epsilon-TiH2 (I4/mmm): calculated and measured properties

Heat capacity at 300 K: experiment: 30.3 J/(mol K) (heat capacity, 298.15 K); 30.12 J/(mol K) (heat capacity, 295 K, quoted literature value) | calculated: LDA 27.3 J/(K mol TiH2); PBEsol, quasi-harmonic to first order, at constant pressure 28.8 J/(K mol TiH2); r2SCAN, quasi-harmonic to first order, at constant pressure 29.1 J/(K mol TiH2); PET-OMAD-S (machine-learned potential) 28 J/(K mol TiH2); PBEsol 27.76 J/(K mol TiH2)
Lattice constant a: experiment: 3.163 Å; 4.44 Å (ε, face-centred tetragonal, face-centred tetragonal cell, cathodically formed hydride layer); 3.2 Å (80 K) | calculated: r2SCAN 3.2 Å; PBEsol 3.177 Å; PBE 3.202 Å
Volume: experiment: 7.25 Å³/atom (diffraction) | calculated: r2SCAN 7.1 Å³/atom; LAK 7.286 Å³/atom; RPBE 7.349 Å³/atom; the RPA on the volume (on r2SCAN's orbitals) 7.15 Å³/atom; revPBE 7.329 Å³/atom; PBEsol 6.959 Å³/atom; r2SCAN+rVV10 7.05 Å³/atom; PET-OMat-S (machine-learned potential) 7.187 Å³/atom; PET-OMAD-S (machine-learned potential) 6.951 Å³/atom; vdW-DF2 7.645 Å³/atom; PBE 7.184 Å³/atom; SevenNet-l3i5 (machine-learned potential) 7.176 Å³/atom; LDA 6.807 Å³/atom; rev-vdW-DF2 7.103 Å³/atom